First-principles data

monoclinic Y$_4$Cr$_2$NbSbO$_{14}$ in C2/m
functional: a learned potential, quasi-harmonic to first order, at constant pressure, on a structure that the potential relaxed and DFT didn't
MLIP-predicted specific heat at constant pressure at room temperature: 422 J/(mol K)

monoclinic Mo$_2$Si$_2$O$_7$ in C2/m
functional: a learned potential, quasi-harmonic to first order, at constant pressure, without any electrons' part, on a structure that the potential relaxed and DFT didn't
MLIP-predicted specific heat at constant pressure at room temperature: 183 J/(mol K)

monoclinic Tl$_4$In$_2$Se$_5$ in P2$_1$/c
functional: a learned potential, quasi-harmonic to first order, at constant pressure, without any electrons' part, on a structure that the potential relaxed and DFT didn't
MLIP-predicted specific heat at constant pressure at room temperature: 277 J/(mol K)

cubic ZnIn$_5$O$_8$ in F-43m
functional: a learned potential, quasi-harmonic to first order, at constant pressure, without any electrons' part, on a structure that the potential relaxed and DFT didn't
MLIP-predicted specific heat at constant pressure at room temperature: 288 J/(mol K)

orthorhombic Zn$_2$VO$_4$ in Imma
functional: a learned potential, quasi-harmonic to first order, at constant pressure, without any electrons' part, on a structure that the potential relaxed and DFT didn't
MLIP-predicted specific heat at constant pressure at room temperature: 137.2 J/(mol K)

monoclinic ZnWO$_4$ in P2/c
functional: a learned potential, quasi-harmonic to first order, at constant pressure, without any electrons' part, on a structure that the potential relaxed and DFT didn't
MLIP-predicted specific heat at constant pressure at room temperature: 112.2 J/(mol K)
experimental value: heat capacity = 29.03 cal/(mol K) (298 K)

tetragonal Li$_3$MgNiO$_2$F$_3$ in I4mm
functional: a learned potential, quasi-harmonic to first order, at constant pressure, on a structure that the potential relaxed and DFT didn't
MLIP-predicted specific heat at constant pressure at room temperature: 205 J/(mol K)

monoclinic Ni$_2$Mn$_3$O$_8$ in C2/m
functional: a learned potential, quasi-harmonic to first order, at constant pressure, on a structure that the potential relaxed and DFT didn't
MLIP-predicted specific heat at constant pressure at room temperature: 234 J/(mol K)

orthorhombic TiIrGe in Pnma
functional: a learned potential, quasi-harmonic to first order, at constant pressure, without any electrons' part, on a structure that the potential relaxed and DFT didn't
MLIP-predicted specific heat at constant pressure at room temperature: 70.5 J/(mol K)

cubic LuMnCo$_2$ in Fm-3m
functional: a learned potential, quasi-harmonic to first order, at constant pressure, without any electrons' part, on a structure that the potential relaxed and DFT didn't
MLIP-predicted specific heat at constant pressure at room temperature: 97.2 J/(mol K)

cubic CoPdAl$_2$ in Fm-3m
functional: a learned potential, quasi-harmonic to first order, at constant pressure, without any electrons' part, on a structure that the potential relaxed and DFT didn't
MLIP-predicted specific heat at constant pressure at room temperature: 92.0 J/(mol K)

orthorhombic Cu$_2$Ag$_6$Zn$_3$Si$_2$ in Pmma
functional: a learned potential, quasi-harmonic to first order, at constant pressure, on a structure that the potential relaxed and DFT didn't
MLIP-predicted specific heat at constant pressure at room temperature: 318 J/(mol K)

zincblende AlSb
functional: a learned potential, quasi-harmonic to first order, at constant pressure, without any electrons' part, on a structure that the potential relaxed and DFT didn't
MLIP-predicted specific heat at constant pressure at room temperature: 45.4 J/(mol K)
experimental value: heat capacity = 46.4 J/(mol K) (zincblende, 298.15 K)

monoclinic PbO$_2$ in P2/m
functional: a learned potential, quasi-harmonic to first order, at constant pressure, without any electrons' part, on a structure that the potential relaxed and DFT didn't
MLIP-predicted specific heat at constant pressure at room temperature: 60.0 J/(mol K)
experimental value: PbO2 (P42/mnm): heat capacity = 64.64 J/(mol K) (298 K)

rhombohedral SrCeN$_2$ in R-3m
functional: a learned potential, quasi-harmonic to first order, at constant pressure, on a structure that the potential relaxed and DFT didn't
MLIP-predicted specific heat at constant pressure at room temperature: 89.2 J/(mol K)

hexagonal TaNb$_3$N$_4$ in P-6m2
functional: a learned potential, quasi-harmonic to first order, at constant pressure, without any electrons' part, on a structure that the potential relaxed and DFT didn't
MLIP-predicted specific heat at constant pressure at room temperature: 145.6 J/(mol K)

rhombohedral CuZr$_2$N$_3$ in R-3m
functional: a learned potential, quasi-harmonic to first order, at constant pressure, without any electrons' part, on a structure that the potential relaxed and DFT didn't
MLIP-predicted specific heat at constant pressure at room temperature: 114.6 J/(mol K)

rhombohedral MgScAlO$_4$ in R3m
functional: a learned potential, quasi-harmonic to first order, at constant pressure, without any electrons' part, on a structure that the potential relaxed and DFT didn't
MLIP-predicted specific heat at constant pressure at room temperature: 122.5 J/(mol K)

NiMn5N5 in P4/mmm
functional: a learned potential, quasi-harmonic to first order, at constant pressure, without any electrons' part, on a structure that the potential relaxed and DFT didn't
MLIP-predicted specific heat at constant pressure at room temperature: 228 J/(mol K)

cubic Rb$_6$SrF$_8$ in Fm-3m
functional: a learned potential, quasi-harmonic to first order, at constant pressure, on a structure that the potential relaxed and DFT didn't
MLIP-predicted specific heat at constant pressure at room temperature: 368 J/(mol K)

LiBeTiF7 in P213
functional: a learned potential, quasi-harmonic to first order, at constant pressure, without any electrons' part, on a structure that the potential relaxed and DFT didn't
MLIP-predicted specific heat at constant pressure at room temperature: 188 J/(mol K)

orthorhombic TiGeO$_4$ in Cmmm
functional: a learned potential, quasi-harmonic to first order, at constant pressure, on a structure that the potential relaxed and DFT didn't
MLIP-predicted specific heat at constant pressure at room temperature: 106.2 J/(mol K)

YAP (YAlO$_3$)
functional: a learned potential, quasi-harmonic to first order, at constant pressure, on a structure that the potential relaxed and DFT didn't
MLIP-predicted specific heat at constant pressure at room temperature: 90.5 J/(mol K)
experimental value: heat capacity = 91.3 J/(mol K) (298 K, quoted from Aggarwal et al.)

monoclinic Li$_4$Ni$_3$Co(PO$_4$)$_4$ in Pm
functional: a learned potential, quasi-harmonic to first order, at constant pressure, on a structure that the potential relaxed and DFT didn't
MLIP-predicted specific heat at constant pressure at room temperature: 476 J/(mol K)